First-principles data

With r²SCAN, we obtain for Nb2NiZn3 (P6_3/mmc) (remark: metallic, and in good metals electrons carry most of the heat) a bulk over shear modulus of 1.79, a longitudinal sound speed of 5.85 km/s, a transverse sound speed of 3.31 km/s, a mean sound speed of 3.68 km/s, a Debye temperature of 453 K and a minimum lattice thermal conductivity of 1.2 W/(m K).
Calculations on Hf2V3Cr (R-3m) with r²SCAN yield a states at Fermi level with spin-orbit coupling of 1.38 per eV per atom and a cohesive energy with spin-orbit coupling of 4.90 eV/atom.
With r²SCAN, we obtain for Ti2Al3 (P4/m) an elastic constant (C16) of -6.3 GPa.
Calculations on Gd2Cu2In (P4/mbm) with r²SCAN yield a site moments (Gd) of 7.17 μB. Experiment gives it an ordered moment of 7 μB (for Gd, 2 K, saturation magnetisation per Gd).
With r2SCAN+rVV10, we obtain for TlAsH2Cl8 (P-1) a mean Bader basin volume (Tl) of 17.7 Å³, a mean Bader basin volume (As) of 14.0 Å³, a mean Bader basin volume (H) of 2.6 Å³ and a mean Bader basin volume (Cl) of 30.5 Å³.
With r²SCAN, we obtain for a (0001)-oriented surface of Sm6NpO12 (R-3) (remark: 4f levels left out) a surface ionization energy of 5.4 eV.
Calculations on MgNiBr4 (R-3m) with r2SCAN+U+rVV10 yield a formation energy of -1.2 eV/atom.
Calculations on Ba8MgAu4 (C2/m) with r²SCAN yield a mean Bader charge (Ba) of 0.94 e, a mean Bader charge (Mg) of -1.39 e and a mean Bader charge (Au) of -1.53 e.
Calculations on BaAg2ZrS4 (I222) (T = 300 K) with r2SCAN+rVV10 yield a frequency below which heat is carried (50%) of 29 cm-1 and a frequency below which heat is carried (90%) of 214 cm-1.
With r2SCAN+rVV10 with HSE06 band edges, we obtain for F-43m BN(111)A on R-3m B(10-11), fit 4 a valence offset (film less substrate) of -2.33 eV and a conduction offset (film less substrate) of 1.41 eV.
With r²SCAN, we obtain for SrAgAs (P-62m) an interband ε2 (3 eV) of 15 and an interband ε2 (5 eV) of 6.0.
Calculations on C9H13Ga (P-1) with HSE06 yield a computed band gap of 4.5 eV.
With r2SCAN+rVV10 with HSE06 band edges, we obtain for a Si substitutional on Al (Si(Al)) in AgCdAlTe3 (Cm) a zero phonon line (hole capture at charge 0) of 0.78 eV, a relaxation energy (hole capture at charge 0) of 0.37 eV, a mean phonon energy (hole capture at charge 0) of 19 meV, a lower bound on the Huang Rhys factor (hole capture at charge 0) of 18.9, a classical barrier to nonradiative capture (hole capture at charge 0) of 0.12 eV and an emission peak if radiative (hole capture at charge 0) of 0.42 eV.
With r2SCAN+rVV10, we obtain for the cubic AuZn(111)/α-Cr2O3(0001) interface a shortest distance across of 2.06 Å and an interface dipole of 0.90 eV.
With r2SCAN shifted to the HSE06 gap, we obtain for La2NCl2F (Ibam) a refractive index at long wavelengths of 2.05, an electronic permittivity of 4.20, a refractive index at 589 nm of 2.10, a birefringence at long wavelengths of 0.065, a birefringence at 589 nm of 0.075 and a Abbe number of 28.
Calculations on CaYAuSi3 (Fmmm) with r²SCAN yield an interband ε2 (3 eV) of 13 and an interband ε2 (5 eV) of 7.9.